When Ga3AsS2 in Immm is calculated with SevenNet-0 (machine-learned potential) (remark: doubtful: it relaxed to a cell whose proportions differ from the given one's by over 8%), the lowest optical phonon at the zone centre (negative if imaginary) is -137.5 cm⁻¹. When Ba2NbWN5 in Cmc2_1 (at T = 300 K) is calculated with DFT (r2SCAN), the lattice thermal conductivity within one 100 nm grain (a) is 5.4 W/(m K), the lattice thermal conductivity within one 100 nm grain (b) is 1.1 W/(m K) and the lattice thermal conductivity within one 100 nm grain (c) is 1.4 W/(m K). When γ-tungsten trioxide is calculated with LAK, the volume is 14 Å³/atom. As measured, it has a volume of 13.22 Å³/atom (diffraction). We ran DFT (r2SCAN) on frohbergite (iron ditelluride) (at T = 600 K) and found that its lattice thermal conductivity (a) is 9.5 W/(m K), its lattice thermal conductivity (b) is 8.6 W/(m K) and its lattice thermal conductivity (c) is 8.9 W/(m K).